| compound | space group | system | theory | remark | result | observed |
|---|---|---|---|---|---|---|
| AgCuHgGeS4 | I-4, no. 82 | uniaxially strained by -3% along [100] | r2SCAN+D3(BJ) | - | calculated energy gap 0.33 eV | - |
| K2CuSi4O10 | P21/m, no. 11 | - | r2SCAN | - | cell volume per atom 14.1 Å^3/atom | volume = 14.14 Å³/atom (diffraction) |
| BaSiN2 | Cmce, no. 64 | N_i defect | r2SCAN with HSE06 band edges | - | luminescence band width at room temperature for capture of an electron by the defect with charge 0 0.58 eV | - |
| C18H14O3 | P-1, no. 2 | - | r2SCAN with spin–orbit coupling | - | SOC-corrected r2SCAN band gap 1.18 eV | - |
| Cs2KRuOF5 | I4mm | - | HSE06 | - | calculated energy gap 3.33 eV | - |
| Zr2GaN | P63/mmc | - | r2SCAN | - | L* value 79; redness (a*) -2; CIELAB b* (+ yellow, − blue) -2; CIELAB chroma 3 | - |
| Li4TlSbO6 | C2, no. 5 | - | r2SCAN | - | EFG Vzz (Tl) 11.4 ×10²¹ V/m²; Tl-site field-gradient asymmetry parameter 0.13; EFG Vzz (Sb) -0.70 ×10²¹ V/m²; Sb-site field-gradient asymmetry parameter 0.41; unsigned quadrupole coupling constant (QCC) of Sb 9.13 MHz; highest NQR transition frequency for Sb 2.66 MHz | - |
| MgPtTaO6 | P42nm, no. 102 | - | r2SCAN | - | Bader volume averaged over Mg sites 4.6 Å3; Bader volume averaged over Pt sites 11.7 Å3; Bader volume averaged over Ta sites 9.1 Å3; Bader volume averaged over O sites 12.5 Å3 | - |
| Ag2AuIn | P4/mmm, no. 123 | - | PET-OMat-S (machine-learned potential) | - | lowest Γ-point phonon frequency excluding acoustic modes (imaginary reported as negative) 61.34 cm^-1 | - |
| gadolinium vanadate (GdVO4) | I41/amd, no. 141 | uniaxially strained by -2.4% along [001] | PBEsol | - | magnetic moment per atom 1.17 μ_B/atom | - |
| Li2W2O7 | P-1 | neutral O vacancy, site 2i at 0.18 0.91 0.57, O-rich | r2SCAN | - | formation energy of the unrelaxed defect 5.36 eV; variation of the total magnetic moment 0.0 Bohr magnetons | - |
| gallium niobate (GaNbO4) | C2/m, no. 12 | - | PBEsol | - | lowest Γ-point phonon frequency excluding acoustic modes (imaginary reported as negative) 106.7 cm^-1; orientationally averaged electronic relative permittivity εr,∞ 4.574; static refractive index n(0) averaged over directions 2.139 | - |
| ZrSe2Cl12 | Fdd2, no. 43 | - | r2SCAN+rVV10 | - | electron density-of-states effective mass 15 mₑ; effective density of states in the conduction band at room temperature 1.5e+21 cm^-3; E_CB2 − E_CB1 0.00 eV; hole effective mass 7.5 mₑ; mdh* 5.1 mₑ; effective density of states for holes at room temperature 2.9e+20 cm^-3 | - |
| HfZr3CN3 | Pm-3m, no. 221 | V_N⁰ defect, relative to the pure elements, supercell of 32 atoms | PBEsol | - | ΔEf 3.59 eV | - |
| CaI2·6H2O | P321 | - | r2SCAN+rVV10 | - | electron band mass 0.39 mₑ | - |
| KMgInP2 | C2/m, no. 12 | - | r2SCAN+rVV10 | - | centroid of the occupied P 3p PDOS (E_VBM = 0) -1.66 eV | - |
| BaMg3Zn2 | P6/mmm, no. 191 | - | r2SCAN | - | unscreened Drude plasma frequency ħω_p 3.37 eV; lowest principal unscreened plasma frequency 2.81 eV; lowest bulk plasmon energy 10.10 eV; −ε1/ε2 at 633 nm 1.1; solar-weighted absorptance of an optically thick sample 26 %; luminous transmittance of a 10 nm thick film 30 % | - |
| La5Ga5Al2 | C2/m, no. 12 | - | r2SCAN | - | La 5d electron count per atom (filled states) 2.2; DOS-weighted average of E − EF over occupied La 5d states -1.56 eV; La 4f electron count per atom (filled states) 0.1; DOS-weighted average of E − EF over occupied La 4f states -1.10 eV; Ga 4s electron count per atom (filled states) 1.1; DOS-weighted average of E − EF over occupied Ga 4s states -6.16 eV | - |
| CaTi(BO3)2 | R-3, no. 148 | - | r2SCAN | - | G 65.8 GPa; tensile modulus 169 GPa; Poisson's ratio 0.29; density ρ 3.27 g/cm³; bulk modulus under hydrostatic loading 123 GPa; universal anisotropy index (5G_V/GR + KV/KR − 6) 1.7 | - |
| BePdO2 | P42/mmc | - | r2SCAN | - | K0 203 GPa | - |
| a-Y0.6Ti0.4O1.7/GaN heterojunction | - | - | r2SCAN with hybrid band edges | a learned potential made the glass; this method failed a lab check: barrier for electrons | Ec(Y0.6Ti0.4O1.7) - Ec(GaN) 1.219 eV | - |
| calcium metaniobate (CaNb2O6) | C2/m, no. 12 | - | r2SCAN | - | 11 component of the elastic stiffness tensor in Voigt notation 161 GPa; 12 component of the elastic stiffness tensor in Voigt notation 81.9 GPa; 13 component of the elastic stiffness tensor in Voigt notation 73.1 GPa; 22 component of the elastic stiffness tensor in Voigt notation 253 GPa; 23 component of the elastic stiffness tensor in Voigt notation 52.9 GPa; 33 component of the elastic stiffness tensor in Voigt notation 130 GPa | - |
| Sr3Ta2O8 | C2/c, no. 15 | - | r2SCAN | - | heat of formation -3.24 eV per atom | - |
| Y8NiSn2 | C2/m, no. 12 | - | r2SCAN | - | hyperbolic bandwidth 0.00 eV; interband ε2 averaged over 800–2500 nm 34 | - |
| GaAlO3 | R32 | self-trapped electron | r2SCAN | no self-trapped carrier was found | polaron self-trapping energy 0.00 eV | - |
| silicon pyrophosphate (SiP2O7) | P63/m, no. 176 | N_O defect, Wyckoff position 2c at (1/3, 2/3, 0.25) | r2SCAN with HSE06 band edges | - | ε(0/−) − Ev 2.55 eV; Ec − ε(0/−) 5.64 eV | - |
| Mn3Co3Ga2 | Pmmm, no. 47 | - | r2SCAN | - | volume-specific absorption cross-section σ_abs/V of a small sphere in H₂O (400–700 nm) 15 μm²/μm³; volume-specific absorption cross-section σ_abs/V of a small sphere in H₂O (700–1350 nm) 4.8 μm²/μm³ | - |
| Sr2Ni4SnAs3 | P-4m2, no. 115 | - | r2SCAN | - | heat of formation -0.61 eV per atom | - |
| Cu2InAlSe4 | I-42m | holes | r2SCAN with spin–orbit coupling | The undoped crystal's own electrons and holes change the coefficient by 10 μV/K or more up to 10¹⁹ per cm³ at 600 K and up to 10¹⁹ at 900 K, and the second set's often at heavier doping and lower temperature too. Those values, of which some even have their sign reversed, hang on the gap, and on giving electrons and holes the same relaxation time. r2SCAN usually makes a gap too narrow. HSE06 gives these bands a gap of 1.14 eV | Seebeck coefficient S at room temperature and doping concentration 1e+18 cm⁻³ 544 μV K⁻¹; Seebeck coefficient S at room temperature and doping concentration 1e+19 cm⁻³ 351 μV K⁻¹; Seebeck coefficient S at room temperature and doping concentration 1e+20 cm⁻³ 180 μV K⁻¹; Seebeck coefficient S at room temperature and doping concentration 1e+21 cm⁻³ 74 μV K⁻¹ | - |
| Y2ZnAl3 | Fmmm, no. 69 | - | r2SCAN | - | heat of formation -0.54 eV per atom | - |
| La3YO6 | Ia-3, no. 206 | V_Y⁰ defect, yttrium-rich environment | r2SCAN | - | ΔEf 13.00 eV | - |
| HgSb2 | P-3m1, no. 164 | - | r2SCAN | - | ρ(300 K) 35.0 μΩ-cm | - |